Simulation summary

When α-quartz SiO2 in P3221 is calculated with hybrid DFT (HSE06), the theoretical min. direct gap is 8.012 eV. In experiments on SiO2 (P42/mnm), the optical gap is 8.75 eV (single crystal, 290 K, optical absorption threshold). When cubic Cs2PbCl6 (caesium hexachloroplumbate(IV)) in #225 is calculated with r²SCAN with spin–orbit coupling, the relaxation-time-normalized electrical conductivity of the undoped crystal at 900 K is 0.00055 ×10¹⁸ per Ω m s. When FeAsS in Pmn21 is calculated with DFT (r2SCAN), the Vzz at the Fe nucleus is -8.72 ×10²¹ V/m², the asymmetry parameter of the electric field gradient at Fe is 0.56, the Vzz at the As nucleus is 22.6 ×10²¹ V/m², the asymmetry parameter of the electric field gradient at As is 0.81, the magnitude of the As quadrupole coupling constant is 170 MHz and the position of the highest-frequency peak in the arsenic NQR spectrum is 93.7 MHz. When PbCuAs2O7 in P21/c is calculated with DFT (r2SCAN), the net magnetic moment μ is 0.00 μB/atom. We ran DFT (r2SCAN) on hexagonal intermetallic TiBi in #194 and found that its position of the reflectivity dip is 480 nm and its reflectance at the dip is 44 %. We ran DFT (r2SCAN) on orthorhombic intermetallic Na2HgPb in #63 and found that its imaginary dielectric function ε2 (interband only) at 3 eV is 6.3 and its imaginary dielectric function ε2 (interband only) at 5 eV is 3.0. We ran r²SCAN with spin–orbit coupling on electron carriers in tetragonal Nb2Co2GaSb (niobium cobalt gallium antimonide) in #122 (remark: The undoped crystal's own electrons and holes change the coefficient by 10 μV/K or more up to 10¹⁹ per cm³ at 900 K, and the second set's often at heavier doping and lower temperature too. Those values hang on the gap, and on giving electrons and holes the same relaxation time. HSE06 gives these bands a gap of 1.22 eV) and found that its thermopower at 300 K for a doping level of 1e+18 cm⁻³ is -527 uV/K, its thermopower at 300 K for a doping level of 1e+19 cm⁻³ is -337 uV/K, its thermopower at 300 K for a doping level of 1e+20 cm⁻³ is -190 uV/K and its thermopower at 300 K for a doping level of 1e+21 cm⁻³ is -96 uV/K. When Mn5Si3-type Zr5Si3 is calculated with DFT (r2SCAN), the mass density is 5.81 g/cc, the formation energy with respect to competing phases is 22 meV/atom, the atomisation energy per atom is 6.17 eV atom⁻¹ and the density of states at the Fermi energy is 0.37 per eV per atom. When it is measured, the density is 6.04 g/cm³ (X-ray). When monoclinic MgHg2Cl6 (magnesium mercury chloride) in #12 is calculated with PET-OMat-S+D3(BJ) (machine-learned potential), the isotropic shear modulus μ (Hill approximation) is 6.49 GPa, the Young's modulus (Voigt–Reuss–Hill average) is 17.64 GPa and the Hill-averaged Poisson ratio is 0.359. We ran r²SCAN+U on tetragonal BaMg30FeO32 (barium magnesium iron oxide) in #123 and found that its Vzz at the Ba nucleus is 1.36 ×10²¹ V/m², its asymmetry parameter of the electric field gradient at Ba is 0.00, its magnitude of the Ba quadrupole coupling constant is 7.73 MHz, its position of the highest-frequency peak in the barium NQR spectrum is 3.87 MHz, its Vzz at the Fe nucleus is 4.71 ×10²¹ V/m² and its asymmetry parameter of the electric field gradient at Fe is 0.00. We ran DFT (r2SCAN) on tetragonal intermetallic Ni5Zn2Sn in #139 and found that its σ_abs/V for a small spherical nanoparticle in water at λ = 400–700 nm is 24 μm²/μm³ and its σ_abs/V for a small spherical nanoparticle in water at λ = 700–1350 nm is 4.4 μm²/μm³. We ran r²SCAN+rVV10 on a V(P)^× center (site 2 of 5) in trigonal GaIn7P5As3 in #156 (48-atom cell) (remark: doubtful: the moment doesn't fit the electron count, so bands are partly filled on this k-mesh) and found that its theoretical electronic gap between occupied and empty levels is 0.000 eV.